CsAuSe3 (C2/c, #15) / PET-OMat-S (machine-learned potential) / V/N: 35 Å^3/atom; vs lab value: volume 31.67 Å³/atom (diffraction)
Tm6Co30P19 (P-6, #174) / DFT (r2SCAN) / V/N: 12 Å^3/atom